DFT results

[r²SCAN] YTh (space group P4/mmm): formation energy = 0.06 eV/atom
[PET-OMAD-S (machine-learned potential)] zinc-blende ZnSe (space group F-43m), at 1 GPa: volume = 22.0 Å³/atom; vs experiment: ZnSe (F-43m) at ambient pressure: volume = 22.76 Å³/atom (diffraction)
[rev-vdW-DF2] lead tin oxide (PbSnO2) (space group P4mm), two-dimensional (2D) nanosheet, number of layers: 3: cleavage energy = 0.66 J/m2
[GGA-PBE] trirutile Ta2VO6: formation energy = -2.63 eV/atom
[r2SCAN's bands with HSE06's correction to the gap (with spin-orbit coupling)] SrSiH6 (space group R-3m), temperature: 300, doping: 19: calculated band gap with spin-orbit coupling, negative for an overlap = 2.98 eV
[HSE] sodium nickel arsenide (Na2NiAs2) (space group Cmcm): calculated band gap = 0.68 eV
[PBEsol, quasi-harmonic to first order] zinc gold rhodium oxide (ZnAu2RhO4) (space group P2/m): mean linear thermal expansion at 300 K by PBEsol = 8.4 10⁻⁶/K, mean linear thermal expansion from 300 to 1000 K by PBEsol = 9.9 10⁻⁶/K, mean Grüneisen parameter at 300 K by PBEsol = 1.39, thermal pressure coefficient at 300 K by PBEsol = 3.76 MPa/K
[GW (G0W0@LDA)] cubic SrSnO3 (space group Pm-3m): calculated band gap = 2.62 eV; vs experiment: SrSnO3 (Pnma): band gap = 4.0 eV (approximate value)
[r2SCAN linear response, Monte Carlo] lead rhenium oxide (PbReO3) (space group Pm-3m): Néel temperature by linear response = 985 K
[r²SCAN] Ca13Zn6 intermetallic (space group Im-3), ISPIN = 1: volume = 33.0 Å³/atom
[r²SCAN] scandium rhodium beryllium boride (Sc2Rh5BeB2) (space group P4/mbm): density = 8.44 g/cm³, energy above competing phases = -58 meV/atom, cohesive energy = 6.03 eV/atom, states at Fermi level = 0.40 per eV per atom
[GGA-PBE] potassium lithium manganese sulfide (KLi2MnS4) (space group I-42m): volume = 22.4 Å³/atom